DFT results

Calculations on Ti₂NbHfSi₄ (Pmmm, #47) with DFT (LDA) yield an E_form of -0.55 eV/atom.

Calculations on cubic AlAs (110) covered by Ruddlesden-Popper Ca₃Ti₂O₇ (100) with r²SCAN+rVV10 with HSE06 band edges yield a band offset VBM(Ca₃Ti₂O₇) − VBM(AlAs) of -3.46 eV and a band offset CBM(Ca₃Ti₂O₇) − CBM(AlAs) of -1.41 eV.

With DFT-r2SCAN, we obtain for FeCo₂C (P3̄m1, #164) a magnetic moment of 0.00 μB per atom.

With r²SCAN+U, we obtain for a neutral vacancy on the Ca sublattice in CaLaFeVO₆ (Pc, #7) (at the Ca-rich extreme) a net moment change of 0.0 μB.

With DFT-r2SCAN, we obtain for Mg₃MoN₄ (C2/m, #12) a bulk modulus K of 191 GPa.

Calculations on Pt₄Ni₃Ga(100) surface (I4/mmm, #139) (3.8 Å thick film) with PET-OMat-S (machine-learned potential) yield a surface formation energy of 1.86 J m-2.

Calculations on La2ScSi2 (P4/mbm) with DFT-r2SCAN yield an ε′(633 nm) of 5.2 and an optical dielectric constant (imaginary part, 633 nm) of 21.

With DFT-HSE06, we obtain for fluorite-type cobalt disilicide a mean atomic volume of 12.4 Å³ per atom. In the lab, CoSi2 (Fm-3m) shows a volume of 12.87 Å³/atom (diffraction).

With diffusion Monte Carlo on cohesion (with LDA's fixed nodes), we obtain for ScB3O6 (C2) an E_coh (DMC) of 6.82 eV/atom.

With BLYP, we obtain for ZnO2 (Pa-3) a minimum optical phonon frequency ω_min at the Γ point (imaginary modes negative) of 95.93 cm⁻¹.

Calculations on Cs₃B₆H₁₂Se₄Br (P6₃mc, #186) with DFT-r2SCAN yield a closest B–H contact distance of 1.20 Å, a closest B–Se contact distance of 2.06 Å, a closest Cs–H contact distance of 3.16 Å and a closest Cs–Br contact distance of 3.63 Å.

Calculations on Mn₃IrGe (P2₁3, #198) with DFT-r2SCAN yield a magnetization of 0.56 T and an electron spin polarisation at ε_F of -15 %.